crystal & space group & system & measured & functional & remark & result \\
\hline
Cs$_{2}$CdSn & Cmcm & Mössbauer hyperfine parameters of 119Sn & - & r²SCAN & - & isomeric shift of Sn referred to CaSnO$_{3}$ or SnO$_{2}$ 2.08 mm/s; nuclear quadrupole splitting of Sn 0.43 mm/s; main component V$_{zz}$ of the EFG tensor at Sn -4.63 ×10²¹ V/m²; Sn-site field-gradient asymmetry parameter 0.83 \\
BaSr2MoN4 & Pmn21 & - & - & r²SCAN & has imaginary modes & minimum phonon frequency (negative if imaginary) -36 cm⁻¹; largest phonon frequency in the Brillouin zone 854 cm⁻¹; maximum ω$_{LO}$(Γ) 849 cm⁻¹ \\
Sr$_{3}$Au$_{2}$In & P4/mmm & - & - & r²SCAN & - & interband contribution to ε$_{2}$ at 3 eV 7.5; interband contribution to ε$_{2}$ at 5 eV 4.0 \\
bixbyite In$_{2}$O$_{3}$ & - & (Al$_{In}$–Zn$_{In}$) defect complex & - & HSE06 & the host may rearrange around Al_In–Zn_In(+1); the host may rearrange around Zn_In(+1) & pairing energy (> 0 is attractive) for Fermi level at the host's own trapped hole's level 0.04 eV \\
AgBS$_{2}$ & R3c & - & - & r²SCAN & - & Ag-projected ⟨ω$_{ph}$⟩ 68 cm⁻¹; B-projected ⟨ω$_{ph}$⟩ 648 cm⁻¹; S-projected ⟨ω$_{ph}$⟩ 274 cm⁻¹ \\
Hf3InO & Cmcm & - & - & SCAN+rVV10 & - & near-Fermi-level density of states (DOS, window half-width ≈ 0.2 eV) 0.442 states/eV per atom \\
CaZnGe & P63/mmc & (11-20) surface, 6.4 Å film & - & HSE06 & - & theoretical E$_{g}$ 0.00 eV \\
NaLi$_{2}$ScP$_{2}$ & P$\bar{3}$m1 & - & - & r²SCAN & - & static dielectric constant κ 38.4 \\
SrNiRhAs$_{2}$ & I$\bar{4}$m2 & - & - & r²SCAN & - & unscreened Drude plasma frequency ħω_p 4.25 eV; minimum principal-axis bare plasma energy ħω_p,min 3.07 eV; lowest bulk plasmon energy 15.51 eV; −ε$_{1}$/ε$_{2}$ at 633 nm 0.09; absorptance averaged over the solar spectrum in the opaque limit 45 %; luminous transmittance of a 10 nm thick film 43 % \\
CaHfN2 & R-3m & - & - & r²SCAN & - & effective mass of electrons 0.31 m_e \\
InMoO4(O2) & P21/m & - & - & r2SCAN+rVV10 & - & magnetic moment 0.00 Bohr magnetons per atom \\
Na$_{2}$TlNbO$_{4}$ & I$\bar{4}$2m & - & - & LDA & - & c$_{44}$ -4.33 GPa \\
Fddd BaAu2P4(001) on C2/m Ca3V2O8(11-2) & - & - & - & r2SCAN+rVV10 & - & minimum interfacial distance 1.71 angstrom \\
C$_{10}$H$_{17}$O$_{2}$PS & C2 & - & - & r2SCAN+rVV10 shifted to the HSE06 gap & - & energy at which direct absorption first reaches 1 per micrometre 6.16 eV; theoretical absorption edge offset above E$_{g}$ 0.12 eV; energy at which direct absorption first reaches 10 per micrometre 6.39 eV; direct-transition absorption coefficient α(589 nm) 0.00 per μm; ideal solar conversion efficiency of a 0.5 micron thick PV cell without phonon-assisted absorption 0.0 % \\
RaPbWO$_{6}$ & P312 & - & - & r2SCAN+rVV10 & doubtful & harmonic mean of the directional hole effective masses 2.086 m_e \\
CsSbS$_{2}$ & R3m & - & CsSbS2 (P21/c): volume 32.64 Å³/atom (diffraction) & r²SCAN & - & atomic volume 29.4 Å^3/atom \\
La$_{3}$Rh$_{2}$Cu$_{2}$Ge$_{4}$ & Immm & - & - & r²SCAN & - & N(E$_{F}$) 0.54 per eV per atom \\
CuOs$_{2}$F$_{12}$ & P$\bar{1}$ & - & - & r2SCAN+rVV10 & - & magnetic moment 0.00 Bohr magnetons per atom \\
Sb2Se & C2/m & 121Sb Mössbauer spectrum & - & r2SCAN+rVV10 & - & average isomer shift relative to InSb -3.60 mm/s \\
RbFe(SO$_{4}$)$_{2}$ & P$\bar{3}$ & - & - & r2SCAN+U & - & phonon free energy at 50 K 89 meV atom⁻¹; phonon free energy at 100 K 86 meV atom⁻¹; phonon free energy at 200 K 76 meV atom⁻¹; phonon free energy at 298 K 59 meV atom⁻¹; phonon free energy at 600 K -25 meV atom⁻¹; phonon free energy at 1000 K -188 meV atom⁻¹ \\
Ta$_{2}$Si$_{4}$O$_{13}$ & P321 & - & - & r²SCAN & - & modulus of rigidity (G) 32 GPa; elastic modulus 83 GPa \\
Y$_{2}$MgPt$_{2}$ & P4/mbm & - & - & r²SCAN & - & unscreened Drude plasma frequency ħω_p 4.05 eV; minimum principal-axis bare plasma energy ħω_p,min 3.38 eV; lowest bulk plasmon energy 11.74 eV; −ε$_{1}$/ε$_{2}$ at 633 nm 0.55; absorptance averaged over the solar spectrum in the opaque limit 39 %; luminous transmittance of a 10 nm thick film 36 % \\
FeSi2 & Fm-3m & - & FeSi2 (Cmce): mean speed of sound 5.663 km/s (average sound velocity), Debye temperature 630 K (0 K, calorimetric, heat capacity) & r²SCAN & metallic, and in good metals electrons carry most of the heat & B/G 4.10; longitudinal sound velocity 6.43 km s⁻¹; transverse speed of sound 2.76 km s⁻¹; average sound speed v$_{avg}$ 3.11 km s⁻¹; Debye temp. 395 K; κ$_{ph}$,min 1.2 W/mK \\
Ba$_{2}$RhIrGe$_{2}$ & P$\bar{4}$m2 & - & - & r2SCAN+rVV10 & - & monolayer thickness between outermost atomic centers 5.56 angstrom; strain ε of the layer when freed from the bulk 0.0 %; bulk layer spacing d 9.65 angstrom; shortest interlayer contact distance d$_{min}$ 4.97 angstrom \\
C$_{4}$H$_{7}$N$_{3}$O$_{5}$S & Cc & - & - & r2SCAN + SOC & - & r²SCAN bandgap including SOC 3.94 eV \\
Al5As3Se3 & Pmm2 & at 300 K & - & r²SCAN & - & phonon thermal conductivity (κ$_{ph}$) 16 W/mK; isotopically pure lattice thermal conductivity 17 W/mK; polycrystalline lattice thermal conductivity (100 nm grain size) 7.9 W/mK; lattice thermal diffusivity 10 mm²/s; heat capacity at constant volume (C$_{v}$) 1.53 MJ/(m³ K); mode-heat-capacity-weighted average anharmonic linewidth as a percentage of frequency 0.49 \\
AgCdInSe3 & Cm & Se vacancy, site 2a at 0.5 0 0.25 & - & DD-RSH-CAM & - & (0/2+) charge transition level above the VBM 0.50 eV; (0/2+) charge transition level below the CBM 0.60 eV \\
a-Hf$_{0.83}$Lu$_{0.17}$O$_{0.766}$N$_{0.766}$ & - & - & - & r2SCAN+rVV10 & a learned potential made the glass & harmonic c$_{V}$ at 500 K 0.281 kJ/(kg K); harmonic c$_{V}$ at 600 K 0.290 kJ/(kg K) \\
CaMgS2 & Pmmn & - & - & PBEsol & - & transverse elastic wave velocity in the polycrystal 2.588 km s⁻¹; Debye temperature derived from elastic moduli 314.6 K \\
Sr2InTaO6 & I4/m & Li on Sr's site & - & r2SCAN with HSE06 band edges & The perfect crystal gains by a distortion that a defect or a carrier set off in another calculation, so it is probably unstable at 0 K, and these numbers are for the undistorted form & luminescence band width at 300 K for capture of an electron by the defect with charge 0 0.68 eV \\
CdZn$_{4}$Se$_{5}$ & I$\bar{4}$m2 & 300 K & - & r²SCAN & - & a-axis lattice thermal conductivity of a single 100 nm grain 4.8 W/mK; b-axis lattice thermal conductivity of a single 100 nm grain 4.8 W/mK; single-grain lattice thermal conductivity κ$_{l}$ (c axis, 100 nm grain) 2.1 W/mK \\
WN (10$\bar{1}$0) (P$\bar{6}$m2)/SnF$_{4}$ (001) (I4/mmm) interface & - & - & - & r2SCAN+rVV10 & this method failed a lab check: work of separation & work of separation (WoS) 0.39 J m⁻² \\